1. Na2 O4 Pd3 (space group Immm, no. 71): GW (G0W0 from r2SCAN) theoretical E_gap 1.5 eV
2. PtTiF7 (space group P-1): r2SCAN+rVV10 mean atomic volume 13 A^3/atom
3. Nb1 Ni2 Ti1 Zn2 (space group P-3m1, no. 164), under 20 GPa pressure: r2SCAN volume change -9.238 %
4. C38H32F2N2Si2 (space group P-1, no. 2): r2SCAN+rVV10 2p-projected electron count per C site in the occupied bands 2.9, normalized first moment of the occupied C 2p projected density of states about the VBM -4.35 eV, 2p-projected electron count per F site in the occupied bands 5.6, normalized first moment of the occupied F 2p projected density of states about the VBM -5.27 eV
5. Ag1 Hf4 N2 (space group Cmcm, no. 63): r2SCAN unscreened Drude plasma energy 3.26 eV, unscreened plasma energy (minimum over polarisation directions) 2.48 eV, lowest plasmon frequency 16.08 eV, opaque-surface solar absorptance α_sol 48 %, daylight transmittance of a 10 nm film 29 %, hyperbolic bandwidth 0.00 eV
6. Cu5 Zn1 (space group Cmmm, no. 65): r2SCAN elastic stiffness constant C44 80.8 GPa, elastic stiffness constant C55 89.4 GPa, elastic stiffness constant C66 89.4 GPa
7. NbNiB (space group Cmcm): r2SCAN phonon cutoff frequency 807 cm-1, arithmetic mean of the phonon frequencies 333 cm-1, Debye temperature from the first moment of the phonon density of states 639 K, largest phonon band gap 210 cm-1, ZPVE 61.9 meV atom⁻¹, constant-volume specific heat (Cv, 298 K) 0.363 kJ/(kg K)
8. Al11 Rh1 Y1 (space group C2/m, no. 12): r2SCAN (remark: metallic, and in good metals electrons carry most of the heat) Pugh's ratio B/G 2.32, longitudinal sound velocity 6.47 km s⁻¹, transverse wave speed cT 3.38 km s⁻¹, mean sound velocity vm 3.79 km s⁻¹, Debye temp. 441 K, minimum lattice thermal conductivity 1.1 W m-1 K-1
9. Ca2PtNi3 (space group R-3m): r2SCAN DOS within ~0.2 eV of EF 0.848 states/eV per atom, shear modulus (VRH average) 50.45 GPa, VRH Young's modulus 132.0 GPa, elastic tensor component C11 178.8 GPa, elastic tensor component C12 76.46 GPa, elastic tensor component C13 82.58 GPa
10. La3 P4 Y1 (space group Cmmm, no. 65): r2SCAN+rVV10 Y–P nearest-neighbor distance 2.92 angstrom, La–P nearest-neighbor distance 2.98 angstrom
11. Cu1 S1 Sc1 Se2 Sr1 (space group Cmcm, no. 63), vacant S site: DD-RSH-CAM (remark: further charges may be stable) (2+/0) thermodynamic transition level above the valence band edge 0.94 eV, (2+/0) thermodynamic transition level below the conduction band edge 1.08 eV
12. Co1 Pt3 (space group I4/mmm, no. 139): optB86b-vdW magnetic moment 0.7 μB per atom [measured: Co0.25Pt0.75 (Pm-3m): saturation moment per atom = 0.61 μB]
13. C26H26S2 (space group P-1, no. 2): HSE06 theoretical E_gap 3.1 eV
14. Cu2 Ge1 Mg1 Se4 (space group I-42m, no. 121), -3% strain applied along the [001] axis: GW (G0W0 from HSE06) theoretical lowest direct band-gap energy E_dir 1.317 eV
15. trippkeite (copper(II) metaarsenite): HSE06+D3 G (polycrystalline average) 18.3 GPa, effective isotropic Young modulus Y 47.7 GPa, Poisson's ratio (polycrystalline average) 0.308, elastic tensor component C11 42.0 GPa, elastic tensor component C12 35.9 GPa, elastic tensor component C13 20.4 GPa
16. L10 NiFe (space group P4/mmm, no. 123): vdW-DF2 DOS within ~0.2 eV of EF 0.694 states/eV per atom, mean magnitude of the group velocity on the Fermi surface 4.539 10⁵ m/s, spin polarization P close to the Fermi level -57.83 %, highest spin moment of any atom 2.795 μB [measured: Fe0.5Ni0.5 (alloy, Fm-3m): ordered moment = 2.6 μB (for Fe, neutron diffraction and magnetometry)]
17. marcasite-type ruthenium diphosphide: HSE06 with spin-orbit coupling where it matters, averaged at 300 K, over all directions average effective mass of holes with the HSE06 hybrid functional 0.32 m₀
18. Ba4 In2 S5 Se2 (space group P4/mbm, no. 127): r2SCAN+rVV10 constant-volume specific heat (Cv, 298 K) 0.280 kJ/(kg K)
19. Ce2 Li1 Se6 Tl3 (space group C2/m, no. 12): r2SCAN+rVV10 6s-projected electron count per Tl site in the occupied bands 1.9, normalized first moment of the occupied Tl 6s projected density of states about the VBM -4.24 eV, 6p-projected electron count per Tl site in the occupied bands 1.0, 5d-projected electron count per Ce site in the occupied bands 2.2, 4f-projected electron count per Ce site in the occupied bands 1.0, normalized first moment of the occupied Ce 4f projected density of states about the VBM -0.96 eV
20. Ba2 Hg1 S5 (space group Pnma, no. 62): r2SCAN+rVV10 NN S–S separation 2.08 angstrom, Hg–S nearest-neighbor distance 2.34 angstrom, Ba–S nearest-neighbor distance 3.13 angstrom
21. tetragonal yttrium oxyfluoride, substitutional N impurity at the O site: r2SCAN with HSE06 band edges luminescence band width at 300 K for capture of an electron by the defect with charge 0 0.73 eV
22. As1 Au1 Ca2 (space group Fm-3m, no. 225): r2SCAN average on-site force constant of Ca 62 N/m, average on-site force constant of Au 29 N/m, average on-site force constant of As 60 N/m
23. wurtzite GaN (space group P63mc), B on Ga's site next to interstitial H: HSE06 magnetic moment (q = +1) 0 μB
24. C1 N1 Zr4 (space group Imma, no. 74): r2SCAN electronic density of states at the Fermi level N(EF) 0.41 per eV per atom
25. SrAlVO5 (space group C2/c): r2SCAN CBM effective mass 3.10 m₀
26. Au1 Pd2 V1 (space group Pmmm, no. 47): r2SCAN shear elastic modulus 66.3 GPa, Young's modulus 176 GPa, negative ratio of transverse to axial strain 0.33, mass density 12.5 g/cm³, incompressibility K 171 GPa, A^U 0.82
27. Cs2 O6 Pd1 Te1 (space group P-3m1, no. 164): r2SCAN splitting of the top two valence bands 0.08 eV
28. TaS2 (space group R-3m): r2SCAN+rVV10 1D u_rms(Ta) at 298 K 0.077 angstrom, 1D u_rms(S) at 298 K 0.077 angstrom
29. CaCuSi4O10 (Egyptian blue) (space group P4/ncc, no. 130), calculated at 300 K: r2SCAN κL along c 1.1 W m-1 K-1
30. C1 Ni2 Ti4 (space group Fd-3m, no. 227): r2SCAN magnetic moment 0.0 μB per atom
31. TiAlRu (space group Pmma): SCAN+rVV10 formation energy per atom -0.6 eV atom⁻¹
32. Na2In2GeSe6 (space group Cc): vdW-DF-cx formation energy per atom -0.6 eV atom⁻¹